[HSE06+D3] trigonal ZnAl2Se3 (P3m1, #156): volume = 23.1 Å³ per atom
[OFR2] trigonal NbV3CN3 (P3m1, #156) (remark: doubtful): volume = 9.4 Å³ per atom
[DFT-r2SCAN] orthorhombic Ta4Si (Cmmm, #65): volume = 17.0 Å³ per atom
[r2SCAN+rVV10] monoclinic KRh2Se4 (P2/m, #10): volume = 25.1 Å³ per atom
[r2SCAN+rVV10] monoclinic V8O (C2/m, #12): volume = 12.4 Å³ per atom
[OFR2] cubic LiCoNiGe (F-43m, #216): volume = 10.8 Å³ per atom
[r2SCAN+rVV10] CuGa3As2Se2 (P-4m2): volume = 22.0 Å³ per atom
[HSEsol] β-Na2S2 (P63/mmc): volume = 21.6 Å³ per atom [experiment: Na2S2 (R-3m): volume 26.23 Å³/atom (diffraction)]
[EAM (force field)] tetragonal Al3Cu4 (I4/mmm, #139), uniaxial strain ∥ [001]: +1%: volume = 13.6 Å³ per atom
[DFT-HSE06] cubic TiNb2Ru (F-43m, #216), pressurized to 9 GPa: volume = 15.3 Å³ per atom
[DFT-PBEsol] trigonal RbKCd2P2 (P-3m1, #164): volume = 28.2 Å³ per atom
[DFT-r2SCAN] tetragonal Sr2CuZnO4 (P4/mmm, #123), biaxial ε∥ = +2%, (001) plane: volume = 16.3 Å³ per atom
[DFT-r2SCAN] tetragonal SrRu2Sn2B (P4/mmm, #123): volume = 19.1 Å³ per atom
[DFT-r2SCAN] monoclinic Pd3Pb4 (C2/m, #12): volume = 23.0 Å³ per atom
[r2SCAN+rVV10] tetragonal zinc cyanamide (I-4m2, #119): volume = 12.8 Å³ per atom [experiment: ZnCN2 (I-42d): volume 13.16 Å³/atom (293 K, diffraction)]
[DFT-r2SCAN] orthorhombic KYGe2 (Cmcm, #63), spin-unpolarized: volume = 27.6 Å³ per atom